Calculated properties

antiperovskite Co₃SnC was studied in r2SCAN, where its percentage of the positive CTE contribution offset by negative-Grüneisen modes at 300 K (r2SCAN) equals 0.00 %, its r2SCAN full-QHA average linear CTE at 300 K equals 11.0 ppm/°C and its r2SCAN-estimated thermal pressure coefficient αK_T at high temperature equals 7.49 MPa/K. Within r2SCAN, ScTi4N5 (Immm) is found to have a percentage of the positive CTE contribution offset by negative-Grüneisen modes at 300 K (r2SCAN) of 0.00 % and a r2SCAN full-QHA average linear CTE at 300 K of 7.9 ppm/°C. Within r2SCAN, CrFeSi₂ (P2₁, monoclinic) is found to have a percentage of the positive CTE contribution offset by negative-Grüneisen modes at 300 K (r2SCAN) of 0.00 % and a r2SCAN full-QHA average linear CTE at 300 K of 11.8 ppm/°C. In experiments on Y2Si2O7 (C2/m), the linear thermal expansion coefficient is 5.2 10⁻⁶/K (polycrystal, 295 to 1523 K, dilatometry up to 1250 °C). α-Y₂Si₂O₇ was studied in r2SCAN, where its percentage of the positive CTE contribution offset by negative-Grüneisen modes at 300 K (r2SCAN) equals 0.00 % and its r2SCAN full-QHA average linear CTE at 300 K equals 5.8 ppm/°C.